First-principles data

Within revPBE+D3, monoclinic WNiO4 (remark: D3 may have made this false) is found to have a volume per atom of 10.7 Å3/atom. When it is measured, the volume is 10.65 Å³/atom (diffraction).
Within r2SCAN, Pd6NiSr2 (No. 166) is found to have a density of 8.59 g/cm^3, an energy above the lowest-energy combination of other phases of 105 meV atom⁻¹, an E_coh of 4.02 eV atom⁻¹ and an electronic density of states at the Fermi level N(E_F) of 0.45 per eV per atom.
Within r²SCAN+rVV10, AgBaTeF (No. 129) is found to have a volume per atom of 24.6 Å3/atom.
CdBaP4O12 (No. 14) was studied in r²SCAN shifted to the HSE06 gap, where its absorption threshold for vertical transitions at α = 1 μm⁻¹ equals 7.00 eV, its calculated absorption threshold measured from the band-gap energy equals 0.39 eV, its absorption threshold for vertical transitions at α = 10 μm⁻¹ equals 7.82 eV, its direct absorption coefficient at 589 nm equals 0.00 per μm and its limiting efficiency of a 0.5-micrometre-thick solar cell based on the direct absorption spectrum equals 0.0 %.